Computed values

[vdW-DF3-opt1] (0001) delta-phase Y4Zr3O12 surface, 8.8 Å thick layer: E_vac − E_CBM = 2.36 eV
[r²SCAN+rVV10] TiAl(110)/tetragonal BaTiO3(100) (remark: this method failed a lab check: work of separation): ideal work of separation = 2.68 J/m2
[DFT (r2SCAN)] Cs2OsF6 (space group #164): shortest Os–F distance = 1.95 Å, shortest Cs–F distance = 3.14 Å
[DFT (r2SCAN)] KNaV2O6 (space group C2/c): average QTAIM atomic volume of K = 18.9 Å3, average QTAIM atomic volume of Na = 8.3 Å3, average QTAIM atomic volume of V = 7.7 Å3, average QTAIM atomic volume of O = 17.7 Å3
[DFT (r2SCAN)] Ca2PdGa12 (space group #123): Vzz at the Ca nucleus = 0.69 ×10²¹ V/m², calcium electric field gradient (EFG) asymmetry parameter = 0.00, Ca quadrupolar coupling magnitude = 0.676 MHz, highest zero-field quadrupole resonance frequency of the Ca nuclei = 0.145 MHz
[hybrid DFT (HSE06)] Ti4Ir2Si3Ge (space group Immm) (remark: doubtful: it includes the strain energy of another functional's geometry): configurational energy (Amm2 ordering taken as zero) = -1.465 meV per atom
[MACE-MPA-0 (machine-learned potential)] Mn4Fe (space group #87) (remark: doubtful: it relaxed to a cell whose proportions differ from the given one's by over 8%): C44 = 145.0 GPa, Poisson's ratio νH in the Hill approximation = 0.247, polycrystalline longitudinal sound velocity = 5.196 km/s, aggregate shear-wave velocity VS = 3.012 km/s, Debye temperature from elastic constants = 447.2 K
[a dielectric-dependent hybrid+SOC] β-Al0.75Ga1.25O3/β-Al1.5Ga0.5O3 heterojunction (substrate: β-Al0.75Ga1.25O3(010)) (remark: this method failed a lab check: barrier for holes): valence band offset ΔEv (positive if lower in the second layer) = 0.157 eV
[r²SCAN+rVV10] Fm-3m DyH2(111) on P63/m Si3N4(0001) (remark: this method failed a lab check: work of separation): ideal work of separation = 3.09 J/m2
[r²SCAN+rVV10] Be2GaAlSbAsTe2 (space group #4): E_form = -0.38 eV/atom
[vdW-DF3-opt2] Na3MoO4Cl (space group #129): lattice constant a = 7.469 Å, c lattice constant = 5.306 Å; vs experiment: a = 7.494, c = 5.341 Å (296 K, diffraction)
[DFT (r2SCAN)] Cs2NaAu3(CN)6 (space group #194): band gap pressure coefficient = -374 meV/GPa, calculated slope of Eg versus the natural logarithm of volume = 5.06 eV, calculated change in the smallest direct energy gap per unit volumetric strain = 5.06 eV, inverse volume compressibility = 13.5 GPa